## HoNiAl (space group No. 189)
r²SCAN results
ħω_p,a: 3.4 eV
c-axis plasma frequency: 5.3 eV

## PrCo2B2 (space group No. 139)
r²SCAN results
Drude plasma frequency: 4.1 eV
root-mean-square Fermi velocity: 0.47 ×10⁶ m/s
N(EF) for both spins: 0.38 per eV per atom
electron-phonon interaction constant λel-ph: 0.31
transport EPC parameter: 0.31
phonon energy at which the cumulative transport electron-phonon coupling reaches half its total: 21 meV

## BaAu5 (space group P6/mmm)
PBEsol + spin-orbit coupling results
ħω_p,a: 3.5 eV
c-axis plasma frequency: 5.8 eV

## Sc3As2Te (space group No. 139)
r²SCAN results
ħω_p,a: 4.0 eV
c-axis plasma frequency: 3.7 eV

## Lu3SnC (space group No. 221)
PBEsol + spin-orbit coupling results
Drude plasma frequency: 3.3 eV
root-mean-square Fermi velocity: 0.47 ×10⁶ m/s
N(EF) for both spins: 0.40 per eV per atom
electron-phonon interaction constant λel-ph: 0.24
transport EPC parameter: 0.27
phonon energy at which the cumulative transport electron-phonon coupling reaches half its total: 13 meV

## Ti2Nb2C3 (space group C2/m)
r²SCAN results
Drude plasma frequency: 3.2 eV
root-mean-square Fermi velocity: 0.39 ×10⁶ m/s
logarithmic average phonon frequency ω_log: 33 meV
ħω̄_2: 46 meV
λ⟨ω²⟩: 670 meV²
phonon energy at which the cumulative electron-phonon coupling λ(ω) reaches half its total: 28 meV

## HoCuGe (space group No. 186)
r²SCAN results
ħω_p,a: 2.4 eV
c-axis plasma frequency: 1.3 eV

## NbW6Mo (space group P4/mmm)
r²SCAN results
Drude plasma frequency: 6.4 eV
root-mean-square Fermi velocity: 0.85 ×10⁶ m/s
logarithmic average phonon frequency ω_log: 20 meV
ħω̄_2: 22 meV
λ⟨ω²⟩: 100 meV²
phonon energy at which the cumulative electron-phonon coupling λ(ω) reaches half its total: 21 meV

## SrAg2Al5 (space group No. 71)
r²SCAN results
Drude plasma frequency: 5.4 eV
root-mean-square Fermi velocity: 0.93 ×10⁶ m/s
logarithmic average phonon frequency ω_log: 17 meV
ħω̄_2: 22 meV
λ⟨ω²⟩: 160 meV²
phonon energy at which the cumulative electron-phonon coupling λ(ω) reaches half its total: 19 meV

## Mg2IrAg2 (space group No. 139)
PBEsol + spin-orbit coupling results
Drude plasma frequency: 5.7 eV
root-mean-square Fermi velocity: 0.83 ×10⁶ m/s
N(EF) for both spins: 0.30 per eV per atom
electron-phonon interaction constant λel-ph: 0.22
transport EPC parameter: 0.23
phonon energy at which the cumulative transport electron-phonon coupling reaches half its total: 9.9 meV

## fcc Pb
r²SCAN results
Drude plasma frequency: 9.4 eV
root-mean-square Fermi velocity: 1.46 ×10⁶ m/s
N(EF) for both spins: 0.49 per eV per atom
electron-phonon interaction constant λel-ph: 1.63
transport EPC parameter: 1.47
phonon energy at which the cumulative transport electron-phonon coupling reaches half its total: 4.6 meV
experiment: plasma energy = 7.36 eV (Drude fit by eye to infrared optical constants), electron–phonon coupling constant = 1.55 (approximate)

## TiOsP (space group No. 189)
PBEsol + spin-orbit coupling results
Drude plasma frequency: 2.7 eV
root-mean-square Fermi velocity: 0.22 ×10⁶ m/s
N(EF) for both spins: 0.79 per eV per atom
electron-phonon interaction constant λel-ph: 1.21
transport EPC parameter: 1.21
phonon energy at which the cumulative transport electron-phonon coupling reaches half its total: 10 meV